crystal & space group & method & remark & result & expt. \\
\hline
Ca2Al3 & Fdd2 & r²SCAN & metallic, and in good metals electrons carry most of the heat & Wiedemann–Franz estimate of κe at T = 300 K 12 W m⁻¹ K⁻¹; Pugh's ratio B/G 1.53; speed of sound (longitudinal) 6.32 km/s; sound velocity vT (shear mode) 3.73 km/s; average speed of sound 4.14 km/s; Debye temperature 424 K; minimum phonon thermal conductivity 0.91 W m⁻¹ K⁻¹ & - \\
GaTi₃ & Pmmn & r²SCAN & metallic, and in good metals electrons carry most of the heat & Wiedemann–Franz estimate of κe at T = 300 K 11 W m⁻¹ K⁻¹; Pugh's ratio B/G 1.69; speed of sound (longitudinal) 6.31 km/s; sound velocity vT (shear mode) 3.63 km/s; average speed of sound 4.03 km/s; Debye temperature 473 K; minimum phonon thermal conductivity 1.2 W m⁻¹ K⁻¹ & GaTi3 (P63/mmc): Debye temperature 430 K (polycrystal, calorimetric, specific heat) \\
IrPd3Zn4 & P4/mmm & r²SCAN & metallic, and in good metals electrons carry most of the heat & Wiedemann–Franz estimate of κe at T = 300 K 110 W m⁻¹ K⁻¹; Pugh's ratio B/G 3.51; speed of sound (longitudinal) 4.56 km/s; sound velocity vT (shear mode) 2.07 km/s; average speed of sound 2.34 km/s; Debye temperature 290 K; minimum phonon thermal conductivity 0.84 W m⁻¹ K⁻¹ & - \\
TaCaN₂ & R3̄m & r²SCAN & metallic, and in good metals electrons carry most of the heat & Wiedemann–Franz estimate of κe at T = 300 K 12 W m⁻¹ K⁻¹; Pugh's ratio B/G 1.36; speed of sound (longitudinal) 7.03 km/s; sound velocity vT (shear mode) 4.29 km/s; average speed of sound 4.74 km/s; Debye temperature 616 K; minimum phonon thermal conductivity 1.7 W m⁻¹ K⁻¹ & - \\
Pd₅MgSe & P4/mmm & r²SCAN & metallic, and in good metals electrons carry most of the heat & Wiedemann–Franz estimate of κe at T = 300 K 27 W m⁻¹ K⁻¹; Pugh's ratio B/G 2.81; speed of sound (longitudinal) 4.69 km/s; sound velocity vT (shear mode) 2.30 km/s; average speed of sound 2.58 km/s; Debye temperature 306 K; minimum phonon thermal conductivity 0.81 W m⁻¹ K⁻¹ & - \\
Ir₂Si & Fm3̄m & r²SCAN & metallic, and in good metals electrons carry most of the heat & Wiedemann–Franz estimate of the electron thermal conductivity in PBEsol at 300 K 100 W m⁻¹ K⁻¹; Pugh's ratio B/G 3.85; speed of sound (longitudinal) 4.90 km/s; sound velocity vT (shear mode) 2.15 km/s; average speed of sound 2.43 km/s; Debye temperature 295 K; minimum phonon thermal conductivity 0.85 W m⁻¹ K⁻¹ & - \\
AlPt₆Zr & P4/mmm & r²SCAN & metallic, and in good metals electrons carry most of the heat & Wiedemann–Franz estimate of κe at T = 300 K 28 W m⁻¹ K⁻¹; Pugh's ratio B/G 2.62; speed of sound (longitudinal) 4.60 km/s; sound velocity vT (shear mode) 2.31 km/s; average speed of sound 2.59 km/s; Debye temperature 310 K; minimum phonon thermal conductivity 0.83 W m⁻¹ K⁻¹ & - \\
Pd₄Nb₅P₄ & I4/m & r²SCAN & metallic, and in good metals electrons carry most of the heat & Wiedemann–Franz estimate of κe at T = 300 K 10 W m⁻¹ K⁻¹; Pugh's ratio B/G 2.60; speed of sound (longitudinal) 5.95 km/s; sound velocity vT (shear mode) 3.00 km/s; average speed of sound 3.37 km/s; Debye temperature 406 K; minimum phonon thermal conductivity 1.1 W m⁻¹ K⁻¹ & - \\
HfAsS & Immm & r²SCAN & metallic, and in good metals electrons carry most of the heat & Wiedemann–Franz estimate of κe at T = 300 K 7.4 W m⁻¹ K⁻¹; Pugh's ratio B/G 1.51; speed of sound (longitudinal) 5.05 km/s; sound velocity vT (shear mode) 3.00 km/s; average speed of sound 3.32 km/s; Debye temperature 371 K; minimum phonon thermal conductivity 0.87 W m⁻¹ K⁻¹ & - \\
RhGe₄ & P3₁21 & r²SCAN & metallic, and in good metals electrons carry most of the heat & Wiedemann–Franz estimate of κe at T = 300 K 6.1 W m⁻¹ K⁻¹; Pugh's ratio B/G 2.00; speed of sound (longitudinal) 4.92 km/s; sound velocity vT (shear mode) 2.70 km/s; average speed of sound 3.01 km/s; Debye temperature 345 K; minimum phonon thermal conductivity 0.85 W m⁻¹ K⁻¹ & Debye temperature 340 K (polycrystal, calorimetric, low-temperature specific heat) \\
Rh₂ScSi₂ & I4/mmm & r²SCAN & metallic, and in good metals electrons carry most of the heat & Wiedemann–Franz estimate of κe at T = 300 K 41 W m⁻¹ K⁻¹; Pugh's ratio B/G 2.00; speed of sound (longitudinal) 6.67 km/s; sound velocity vT (shear mode) 3.65 km/s; average speed of sound 4.07 km/s; Debye temperature 488 K; minimum phonon thermal conductivity 1.3 W m⁻¹ K⁻¹ & - \\
Sr2AgSn3 & Cm & r²SCAN & metallic, and in good metals electrons carry most of the heat & Wiedemann–Franz estimate of the electron thermal conductivity in PBEsol at 300 K 5.1 W m⁻¹ K⁻¹; Pugh's ratio B/G 3.26; speed of sound (longitudinal) 3.18 km/s; sound velocity vT (shear mode) 1.48 km/s; average speed of sound 1.67 km/s; Debye temperature 162 K; minimum phonon thermal conductivity 0.36 W m⁻¹ K⁻¹ & - \\